1. Ra2ScInO5 (space group Ima2): r²SCAN formation energy per atom -2.8 eV/atom
2. BaYPb (space group Pnma): GGA-PBE formation energy per atom -0.4 eV/atom
3. europium(II) chloride (space group #225): r²SCAN formation energy per atom -2.7 eV/atom; vs measured: EuCl2 (Pnma): formation enthalpy = -824 kJ/mol (298 K)
4. CsV₃Bi₄Se (space group #191): r²SCAN formation energy per atom -0.3 eV/atom
5. BaH₂TeO₂F₄ (space group #31): r²SCAN formation energy per atom -2.3 eV/atom
6. AgSbTe2 (space group Fd-3m): r²SCAN+rVV10 formation energy per atom -0.1 eV/atom; vs measured: AgSbTe2 (Fm-3m): formation enthalpy = -44.5 kJ/mol (298 K, EMF)
7. Rb₃Gd₂O₅ (space group #6): r²SCAN formation energy per atom -2.5 eV/atom
8. Pt₃Ga (space group #140): r²SCAN formation energy per atom -0.5 eV/atom; vs measured: Pt3Ga (Pm-3m): formation enthalpy = -165 kJ/mol (powder, direct synthesis calorimetry at 1373 K)
9. K₂FeVO₄ (space group #82): r²SCAN+U formation energy per atom -2.0 eV/atom
10. Sr₂PtZnGe₂ (space group #187): GGA-PBEsol formation energy per atom -0.7 eV/atom
11. Cs₂TaCl₆ (space group #225): r²SCAN+rVV10 formation energy per atom -2.0 eV/atom; vs measured: formation enthalpy = -1711 kJ/mol (single crystal, 298 K)
12. KLuHf2O6 (space group P-3m1): GGA-PBE formation energy per atom -3.1 eV/atom
13. vacancy-ordered double perovskite cesium platinum iodide: r²SCAN formation energy per atom -1.0 eV/atom
14. MgZn7 (space group P-6m2): r²SCAN formation energy per atom 0.0 eV/atom
15. RhGeS (space group #14): GGA-PBE formation energy per atom -0.5 eV/atom
16. NaPdPCl₆ (space group #1): r²SCAN+rVV10 formation energy per atom -1.1 eV/atom